PET-OMAD-S (machine-learned potential) gives rock-salt silver monobromide (AgBr) a mean coefficient of linear thermal expansion at T = 300 K of 27.15 ppm/°C, a Grüneisen coefficient at a temperature of 300 K of 2.299, a molar heat capacity at constant pressure and 300 K of 52.00 J/(mol K) and an absolute entropy at 298.15 K of 105.90 J/(mol K). Measurements on it find a linear thermal expansion coefficient of 35 10⁻⁶/K (NaCl type), a Grüneisen parameter of 2.354 (rock salt, 298 K), a heat capacity of 50.6 J/(mol K) and a standard entropy of 107.1 J/(mol K) (298.15 K, evaluated compilation).

PET-OMAD-S (machine-learned potential) gives TiSi3C4 (space group P3m1) a lowest q = 0 optical phonon frequency ν_opt (minus sign if imaginary) of 115.8 cm-1, a mean coefficient of linear thermal expansion at T = 300 K of 2.322 ppm/°C, an in-plane (⊥ c) coefficient of linear thermal expansion at 300 K of 1.864 ppm/°C, a linear thermal expansivity along c at 300 K of 3.239 ppm/°C, a Grüneisen coefficient at a temperature of 300 K of 0.598 and a molar heat capacity at constant pressure and 300 K of 120.32 J/(mol K).

a learned potential, harmonic, on a structure that the potential relaxed and DFT didn't gives LiSn3 (space group Pm-3m) an edge ratio ν_high/ν_low of the lowest-lying vibrational band gap predicted by an ML potential (1 for a gapless spectrum) of 1.53, an EZP (ML potential) of 19.1 meV per atom and a vibrational entropy at 298 K from a machine-learning potential of 187.2 J/(mol K).

DFT-PBEsol gives zinc-blende BP (space group F-43m) a mean coefficient of linear thermal expansion at T = 300 K of 2.841 ppm/°C, a Grüneisen coefficient at a temperature of 300 K of 0.685, a molar heat capacity at constant pressure and 300 K of 29.36 J/(mol K) and an absolute entropy at 298.15 K of 19.956 J/(mol K). Experiment gives it a linear thermal expansion coefficient of 3.65 10⁻⁶/K (zincblende), a heat capacity of 29.6 J/(mol K) (cubic) and a standard entropy of 27 J/(mol K).

PBEsol, harmonic, at constant volume predicts that orthorhombic C₄O₇Ti₂ (space group Cmmm, No. 65) has a vibrational heat capacity at 298 K from PBEsol harmonic phonon calculations of 200 J/(mol K).

a learned potential, harmonic, on a structure that the potential relaxed and DFT didn't predicts that orthorhombic Be₂Ir₃Ni (space group Cmcm, No. 63) (element: Ni) has an edge ratio ν_high/ν_low of the lowest-lying vibrational band gap predicted by an ML potential (1 for a gapless spectrum) of 1.59, an EZP (ML potential) of 46.9 meV per atom, a vibrational entropy at 298 K from a machine-learning potential of 158.4 J/(mol K), a MLIP-predicted mean nickel phonon frequency of 283 cm-1 and a MLIP-predicted per-axis RMS thermal displacement of Ni atoms at 298 K of 0.055 Å.

PET-OMat, harmonic, at constant volume, on a structure that the potential relaxed and DFT didn't gives orthorhombic BCo₂Mn (space group Pnma, No. 62) a harmonic vibrational heat capacity at T = 298 K using a machine-learning force field (MLFF) of 83.6 J/(mol K).

PBEsol+DMFT at 600 K, paramagnetic gives cubic SrRuO3 (space group Pm-3m) (double counting: following, kelvin: 600) an Eg (DMFT, paramagnetic) of 0.0 eV, a mass renormalisation factor within DMFT of 2.3, a γ_DMFT per f.u. of 39.3 mJ/(mol K²), a largest screened local moment along one axis from paramagnetic DMFT of 1.1 μB and a highest DMFT-calculated instantaneous local moment along the quantization axis of 1.79 μB. In the lab, SrRuO3 (Pnma) shows a Sommerfeld coefficient of 30 mJ/(mol K²) (from 1 to 7 K, by relaxation calorimetry, on a polycrystal). In the lab, SrRuO3 (phase not stated) shows a band gap of 0 eV (metallic, no gap).

PET-OMAD-S (machine-learned potential) gives orthorhombic CdSeTeZn (space group Pmm2, No. 25) a lowest q = 0 optical phonon frequency ν_opt (minus sign if imaginary) of 45.96 cm-1, a mean coefficient of linear thermal expansion at T = 300 K of 6.973 ppm/°C, a Grüneisen coefficient at a temperature of 300 K of 0.725, a molar heat capacity at constant pressure and 300 K of 96.72 J/(mol K) and an absolute entropy at 298.15 K of 169.84 J/(mol K).

DFT-PBEsol predicts that alpha-scandium (Sc) has a lowest q = 0 optical phonon frequency ν_opt (minus sign if imaginary) of 135.7 cm-1, a mean coefficient of linear thermal expansion at T = 300 K of 8.959 ppm/°C, a Grüneisen coefficient at a temperature of 300 K of 0.880, a molar heat capacity at constant pressure and 300 K of 25.10 J/(mol K) and an absolute entropy at 298.15 K of 34.01 J/(mol K). As measured, it has a linear thermal expansion coefficient of 10 10⁻⁶/K, a Grüneisen parameter of 1.17 (hcp, lattice part, thermal expansion and heat capacity), a heat capacity of 25.6 J/(mol K) (hcp) and a standard entropy of 34.31 J/(mol K) (298 K).

DFT-PBEsol gives TaW (space group Pm-3m) a mean coefficient of linear thermal expansion at T = 300 K of 5.324 ppm/°C, a Grüneisen coefficient at a temperature of 300 K of 1.732, a molar heat capacity at constant pressure and 300 K of 49.02 J/(mol K) and an absolute entropy at 298.15 K of 69.64 J/(mol K).

PET-OMAD-S (machine-learned potential) predicts that rutile germanium(IV) oxide (GeO2) (space group P4₂/mnm, No. 136) has an absolute entropy at 298.15 K of 43.35 J/(mol K). Experiment gives it a standard entropy of 9.5 cal/(mol K) (tetragonal, 298 K).

PBEsol, harmonic gives trigonal F₆NiZn (space group P312, No. 149) a ratio of upper to lower edge frequency of the lowest phonon band gap (PBEsol, 1 if no gap) of 1.27, a ZPE (PBEsol) of 58.3 meV per atom, a vibrational entropy at 298 K (PBEsol) of 171.2 J/(mol K) and a vibrational heat capacity at 298 K from PBEsol harmonic phonon calculations of 161.6 J/(mol K).

r2SCAN+U, harmonic, at constant volume predicts that O3-lithium cobalt dioxide (LiCoO2) has a CV at 298 K (harmonic, r²SCAN+U) of 69.2 J/(mol K). Measurements on LiCoO2 (R-3m) find a heat capacity of 71.56 J/(mol K) (298.15 K, adiabatic calorimetry).

PBEsol, harmonic predicts that Na2CaPbO4 (space group P2/c) has a ratio of upper to lower edge frequency of the lowest phonon band gap (PBEsol, 1 if no gap) of 1, a ZPE (PBEsol) of 49.6 meV per atom, a vibrational entropy at 298 K (PBEsol) of 189.6 J/(mol K) and a vibrational heat capacity at 298 K from PBEsol harmonic phonon calculations of 171.2 J/(mol K).

r2SCAN+rVV10, harmonic predicts that monoclinic AlBr₃FrH (space group P2₁/c, No. 14) has a r2SCAN first phonon gap ω_top/ω_bottom (no gap = 1) of 1.19, a zero-point energy (r2SCAN) of 51.5 meV per atom and a DFT (r2SCAN) vibrational entropy at T = 298 K of 252.6 J/(mol K).

a learned potential, harmonic, on a structure that the potential relaxed and DFT didn't predicts that tetragonal Ni₃Pt₃SnTe₂ (space group I4mm, No. 107) has an edge ratio ν_high/ν_low of the lowest-lying vibrational band gap predicted by an ML potential (1 for a gapless spectrum) of 1, an EZP (ML potential) of 24.9 meV per atom and a vibrational entropy at 298 K from a machine-learning potential of 350.1 J/(mol K).

self-consistent phonons (a learned potential corrected by PBEsol, on DFT's structure as the potential relaxed it when warm) gives TiPd3 (space group I4/mmm) (temperature: 300) a S_vib(300 K) from SCPH with a PBEsol-corrected MLIP of 132.4 J/(mol K) and a dynamical stabilization temperature (SCPH, PBEsol-corrected potential) of 0.0 K.

DFT-PBEsol predicts that monoclinic BaMg₂Sb₂ (space group C2/m, No. 12) has a mean coefficient of linear thermal expansion at T = 300 K of 13.42 ppm/°C, a Grüneisen coefficient at a temperature of 300 K of 1.271, a molar heat capacity at constant pressure and 300 K of 121.15 J/(mol K) and an absolute entropy at 298.15 K of 195.20 J/(mol K).

PBEsol, harmonic predicts that Mn2NH (space group P4/mmm) has a ratio of upper to lower edge frequency of the lowest phonon band gap (PBEsol, 1 if no gap) of 1.3, a ZPE (PBEsol) of 80.5 meV per atom, a vibrational entropy at 298 K (PBEsol) of 67.2 J/(mol K) and a vibrational heat capacity at 298 K from PBEsol harmonic phonon calculations of 68.8 J/(mol K).

DFT-PBEsol gives YScN2 (space group P3m1) a molar heat capacity at constant pressure and 300 K of 78.72 J/(mol K), an absolute entropy at 298.15 K of 74.40 J/(mol K) and a static refractive index n(0) averaged over directions of 2.690.

PET-OMAD-S (machine-learned potential) gives L10 PdPt a mean coefficient of linear thermal expansion at T = 300 K of 10.45 ppm/°C, a Grüneisen coefficient at a temperature of 300 K of 2.758, a molar heat capacity at constant pressure and 300 K of 49.12 J/(mol K) and an absolute entropy at 298.15 K of 74.12 J/(mol K).

PET-MAD, anharmonic (SCPH), at 300 K, on a structure that the potential relaxed and DFT didn't gives monoclinic Cs₂O₅Zr₂ (space group C2/m, No. 12) (temperature: 300) a SCPH atomic volume at 300 K using a machine learning interatomic potential of 20.92 Å3/atom and a MLP-based SCPH phonon entropy Sph at 300 K of 262.8 J/(mol K).

PET-OMAD-S (machine-learned potential) gives Mg3PbS4 (space group Pm-3m) a mean coefficient of linear thermal expansion at T = 300 K of 21.53 ppm/°C, a Grüneisen coefficient at a temperature of 300 K of 2.237, a molar heat capacity at constant pressure and 300 K of 195.36 J/(mol K) and an absolute entropy at 298.15 K of 262.88 J/(mol K).

PET-OMAD-S (machine-learned potential) gives monoclinic C₃CaMg₂N₆ (space group C2/m, No. 12) a mean coefficient of linear thermal expansion at T = 300 K of 12.05 ppm/°C, a Grüneisen coefficient at a temperature of 300 K of 1.248, a molar heat capacity at constant pressure and 300 K of 202.4 J/(mol K) and an absolute entropy at 298.15 K of 186.6 J/(mol K).

PET-OMAD, harmonic (on a structure that the potential relaxed and DFT didn't) predicts that orthorhombic AsHPd (space group Imma, No. 74) has an edge ratio ν_high/ν_low of the lowest-lying vibrational band gap predicted by an ML potential (1 for a gapless spectrum) of 1.86, an EZP (ML potential) of 60.0 meV per atom, a vibrational entropy at 298 K from a machine-learning potential of 78.3 J/(mol K) and a harmonic vibrational heat capacity at T = 298 K using a machine-learning force field (MLFF) of 59.1 J/(mol K).

PET-OMAD-S (machine-learned potential) predicts that trigonal AlGa₂P₃ (space group P3m1, No. 156) has a lowest q = 0 optical phonon frequency ν_opt (minus sign if imaginary) of 69.40 cm-1, a mean coefficient of linear thermal expansion at T = 300 K of 3.869 ppm/°C, an in-plane (⊥ c) coefficient of linear thermal expansion at 300 K of 3.547 ppm/°C, a linear thermal expansivity along c at 300 K of 4.515 ppm/°C, a Grüneisen coefficient at a temperature of 300 K of 0.524 and a molar heat capacity at constant pressure and 300 K of 129.48 J/(mol K).

DFT-PBEsol predicts that trigonal PdTe₂ (palladium ditelluride) (space group P3̄m1, No. 164) has a lowest q = 0 optical phonon frequency ν_opt (minus sign if imaginary) of 81.06 cm-1, a mean coefficient of linear thermal expansion at T = 300 K of 12.49 ppm/°C, a Grüneisen coefficient at a temperature of 300 K of 1.485, a molar heat capacity at constant pressure and 300 K of 74.79 J/(mol K) and an absolute entropy at 298.15 K of 125.04 J/(mol K). When PdTe2 (P-3m1) is measured, the linear thermal expansion coefficient is 30 10⁻⁶/K (Cd(OH)2 (C6) type, along c, 293 to 557 K, high-temperature X-ray diffraction), the heat capacity is 18.31 cal/(mol K) (298 K) and the standard entropy is 30.25 cal/(mol K) (298 K).

PET-OMAD-S (machine-learned potential) predicts that wurtzite AlAs (space group P63mc) has an absolute entropy at 298.15 K of 56.92 J/(mol K). Measurements on AlAs (cubic, F-43m) find a standard entropy of 60.2 J/(mol K) (298 K).

a learned potential, harmonic, on a structure that the potential relaxed and DFT didn't predicts that monoclinic CoRuSb₂ (space group P2₁/c, No. 14) (element: Sb) has an edge ratio ν_high/ν_low of the lowest-lying vibrational band gap predicted by an ML potential (1 for a gapless spectrum) of 1, an EZP (ML potential) of 31.7 meV per atom, a vibrational entropy at 298 K from a machine-learning potential of 129.2 J/(mol K), a MLIP-predicted mean antimony phonon frequency of 155 cm-1 and a MLIP-predicted per-axis RMS thermal displacement of Sb atoms at 298 K of 0.066 Å.

PBEsol, harmonic gives rhombohedral MnNi₃O₄ (space group R3̄m, No. 166) a ratio of upper to lower edge frequency of the lowest phonon band gap (PBEsol, 1 if no gap) of 1, a ZPE (PBEsol) of 49.4 meV per atom, a vibrational entropy at 298 K (PBEsol) of 180.8 J/(mol K) and a vibrational heat capacity at 298 K from PBEsol harmonic phonon calculations of 172.0 J/(mol K).

a learned potential, harmonic, at constant volume, on a structure that the potential relaxed and DFT didn't gives Hf2NCl2 (space group P-3m1) a harmonic vibrational heat capacity at T = 298 K using a machine-learning force field (MLFF) of 108.0 J/(mol K).